DFT results

At the PET-MAD-S 1.6 (machine-learned potential) level, ordered KLiS₀.₅Se₀.₅ (P4mm) (remark: without LO-TO splitting) shows a highest optical phonon frequency at Γ of 380 cm⁻¹.
According to SOGGA, W₃Co₂Al₃ (P6̄2m) (+1.2% biaxial strain in the (11-20) plane) has a V/N of 14.2 Å³ per atom.
According to r2SCAN meta-GGA, ScZrS (P4/nmm) has a Zr quadrupolar coupling constant C_Q (absolute value) of 20.2 MHz, a highest ν_NQR(Zr) of 6.07 MHz, an electric field gradient V_zz at S of -1.46 ×10²¹ V/m², an EFG asymmetry (S) of 0.00, a S quadrupolar coupling constant C_Q (absolute value) of 2.45 MHz and a highest ν_NQR(S) of 1.23 MHz.
According to r2SCAN meta-GGA, Hf₄Ni₃Rh (Pmm2) has a V/N of 16.4 Å³ per atom.
At the r2SCAN meta-GGA level, Cu₂Au₂SnPbO₄ (C2) shows an average electron effective mass of 0.44 m_0.
According to r2SCAN meta-GGA, SrYGa₃ (Cmcm) has an average imaginary part of the interband relative permittivity (800–2500 nm) of 20.
According to r²SCAN and r²SCAN+rVV10, ordered Mg₀.₅Cd₀.₅Se (P4̄m2) has a max. polar LO freq. of 323 cm⁻¹.
At the HSE06 hybrid DFT level, Zr3Ni4Bi2Sb2 (I-42m) shows a formation enthalpy of -0.68 eV/atom.
According to r²SCAN+rVV10, Heusler NbCo₂Al has a density of states within about 0.2 eV of the Fermi energy of 0.210 states/eV per atom, a mean Fermi velocity ⟨v_F⟩ of 4.544 10⁵ m/s, a spin polarization near the Fermi level of 99.98 % and a maximum site-projected spin moment of 1.182 μ_B. Experimentally, it has an ordered moment of 0.67 μB (for Co).
At the r2SCAN meta-GGA level, CsVCl₃ (P6₃/mmc) (+1.5% biaxial strain in the (0001) plane) (remark: doubtful: the run may have ended in a false, metastable or unconverged electronic or spin state) shows a lattice parameter a of 7.449 Å, a lattice parameter c of 5.744 Å, a calculated density of 3.491 g/cm^3, a nearest-neighbor distance averaged over all atoms of 2.707 Å, a distance from chlorine to the closest atom in its first coordination shell of 2.464 Å and a longest Cl bond length in the first coordination shell of 2.464 Å. As measured, unstrained CsVCl3 (hexagonal, CsNiCl3 type, P63/mmc) has a = 7.23, c = 6.03 Å.
At the LAK level, SiSn (P63mc) (at 4 GPa) shows a V/N of 26.8 Å³ per atom.
According to HSE06+D3(BJ), Zr₂GeAsTe₂ (P4̄m2) has a lowest Γ-point phonon frequency excluding acoustic modes (imaginary reported as negative) of 107.0 cm⁻¹.
According to r2SCAN meta-GGA, Cs₂AgCl (R3m) has a m_h* (harmonic average over directions) of 1.923 m_0.
According to r²SCAN with HSE06 band edges, Se vacancy in Zn5Se4S (R3m) (site 3a at 0 0 0.95, in the growth that favours it most) (remark: further charges may be stable) has a defect formation energy E^f for a mid-gap Fermi level of 2.02 eV.
At the r2SCAN meta-GGA level, LaMnZn₁₁ (C2/m) shows a calculated band gap E_g of 0.00 eV.
At the r²SCAN+rVV10 level, CaEu₂I₆ (P3̄1m) shows a formation enthalpy of -1.81 eV/atom.